First-principles data

With r2SCAN, we obtain for Ge2 Ni1 Pt1 in P2$_{1}$/m a bulk resistivity times mean free path along the axis where the product is largest of 17.9 ×10⁻¹⁶ Ω m².

Calculations on electrons in KF in Fm-3m with r2SCAN with spin–orbit coupling yield a S at carrier concentration 1e+18 cm⁻³ and T = 900 K of -559 μV/K, a S at carrier concentration 1e+19 cm⁻³ and T = 900 K of -362 μV/K and a S at carrier concentration 1e+20 cm⁻³ and T = 900 K of -176 μV/K.

With r2SCAN, we obtain for F1 Lu1 O3 Se1 in P2$_{1}$/c a conduction-band Fröhlich electron–phonon coupling constant of 4.20, a polaron binding energy E$_{pol}$ (electron) of 225 meV, a polaron effective mass m*$_{p}$ (electron) of 4.9 mₑ, a dimensionless Fröhlich hole–phonon coupling constant of 6.09 and a ⟨ħω_LO⟩ of 51 meV.

With r2SCAN, we obtain for Cu3 Sr2 Zn5 in P-4m2 a real relative permittivity (n² − k²) at 633 nm of -17 and an ε$_{2}$ at 633 nm of 12.

Calculations on Ag2 Ru1 Y8 in C2/m with r2SCAN yield a DOS at the Fermi level of 0.67 per eV per atom.

With r2SCAN+rVV10, we obtain for Ce1 Cl6 Cs1 Na1 in P-31c a Na NQCC (absolute value) of 0.130 MHz, a highest-frequency Na NQR line of 0.065 MHz, a Ce-site V$_{zz}$ of -1.27 ×10²¹ V/m², an electric field gradient asymmetry η at the cerium nucleus of 0.00, a Cl-site V$_{zz}$ of 3.77 ×10²¹ V/m² and an electric field gradient asymmetry η at the chlorine nucleus of 0.25.

With r2SCAN, we obtain for K4Na2Pd(HIO6)2·8H2O in P-1 a ΔH$_{f}$ of -1.14 eV atom⁻¹.

With r2SCAN+U, we obtain for As1 Mg1 Mn2 O4 in C2/c a Mn 3d orbital occupancy per atom of 5.2, an E$_{F}$-referenced center of mass of the occupied Mn 3d partial DOS of -4.32 eV, an As 4s orbital occupancy per atom of 1.8, an E$_{F}$-referenced center of mass of the occupied As 4s partial DOS of -9.74 eV, an As 4p orbital occupancy per atom of 2.2 and an E$_{F}$-referenced center of mass of the occupied As 4p partial DOS of -4.88 eV.

With PBEsol, we obtain for 3C-SiC (biaxially strained by -1% in the (111) plane) a lowest zone-centre optic mode frequency (negative when imaginary) of 797.0 1/cm, an ε$_{∞}$ (isotropic average) of 6.998, a n$_{avg}$ (long-wavelength limit, mean over directions) of 2.645 and a linear birefringence (e-ray index minus o-ray index) of 0.017. Experiment gives unstrained SiC (F-43m) an electronic permittivity of 6.52. Experiment gives unstrained SiC (phase not stated) a size of the birefringence of 0.043 (visible). Experiment gives unstrained SiC (zincblende, F-43m) a refractive index of 2.6.

With HSE06, we obtain for a (001)-oriented M'-DyTaO$_{4}$ surface (O-terminated, with O and DyTa beneath, from the bulk band edges) (remark: 4f levels left out) an E$_{vac}$ − E$_{CBM}$ of 2.99 eV.

Calculations on a (10-10)-oriented Ge1 Y1 Zn1 surface in P6$_{3}$/mmc (terminated by 0.5 Y (out of 2 Y), with Zn (out of ZnGe), Ge (out of ZnGe), 1.5 Y (out of 2 Y) and ZnGe beneath) with r2SCAN yield a surface energy σ of 1.58 J/m².

Calculations on a (01-15)-oriented Mn3 O7 Zn1 surface in R-3 (O-terminated, with O, Zn, O (out of MnO$_{2}$), MnO (out of MnO$_{2}$), Mn, O and MnO beneath, from the bulk band edges) with r2SCAN+U yield a VBM depth below vacuum of 7.74 eV.

With r2SCAN, we obtain for Cr1 Mg1 O6 Pa1 in C2 a chromium site moment of 0.89 μB.

With r2SCAN+U, we obtain for F6 Fe1 Li1 in P4$_{2}$nm a m* of holes parallel to the (001) plane of 4.8 mₑ and a m$_{h}$* (∥ c) of 8.2 mₑ.

With r2SCAN, we obtain for LaNi2In2 in C2/m a mean atomic volume of 20.5 Å³ per atom.

With r2SCAN, we obtain for Al1 P1 S1 in Pnma a calculated E$_{g}$ (direct) of 1.35 eV.

Calculations on Cl1 Eu1 Hf1 O3 in C2/m with r2SCAN yield a convex hull distance ΔE$_{hull}$ of 30 meV atom⁻¹, an atomization energy per atom of 6.38 eV atom⁻¹, a mass per unit volume of 6.81 g/cc and a spin-orbit-corrected formation energy per atom of -3.328 eV atom⁻¹.

Calculations on I3 La3 N1 in I4$_{1}$32 with r2SCAN+rVV10 yield a bulk modulus K of 49 GPa.

With r2SCAN, we obtain for F3 Y1 in Cmcm a maximum polar-mode LO frequency ω$_{LO}$ of 506 1/cm.

Calculations on O12 Rb2 W3 Zr1 in R-3m with r2SCAN yield a distance between the nearest tungsten and oxygen atoms of 1.88 Å, a distance between the nearest zirconium and oxygen atoms of 2.08 Å and a distance between the nearest rubidium and oxygen atoms of 3.15 Å.

Calculations on LaY2N3 in C2/m with HSE06 with spin–orbit coupling yield a Seebeck coefficient along the most conductive principal axis at 600 K without doping of -252 μV/K, a Seebeck coefficient along the most conductive principal axis at 900 K without doping of -191 μV/K, a Seebeck coeff. (intrinsic, 2nd most conductive direction, 600 K) of -425 μV/K, a Seebeck coeff. (intrinsic, 2nd most conductive direction, 900 K) of -291 μV/K, a 600 K undoped thermopower along the axis of third-highest σ of -433 μV/K and a 900 K undoped thermopower along the axis of third-highest σ of -310 μV/K.

Calculations on Sr2Ir4ZnSb3 in P-4m2 with r2SCAN yield a Sr 4d projected DOS at the Fermi level (states/eV per Sr atom) of 0.48, an Ir 5d projected DOS at the Fermi level (states/eV per Ir atom) of 0.63, a Zn 3d projected DOS at the Fermi level (states/eV per Zn atom) of 0.012, a Sb 5s projected DOS at the Fermi level (states/eV per Sb atom) of 0.024 and a Sb 5p projected DOS at the Fermi level (states/eV per Sb atom) of 0.52.

Calculations on Ag4 Au1 Pd1 in C2/m with r2SCAN yield a calculated E$_{g}$ of 0.00 eV.

Calculations on Al1 Co4 Ga1 Nb2 in P4/mmm (superlattice, 1/1 stacking) with PBEsol yield a mean atomic volume of 12.7 Å³ per atom.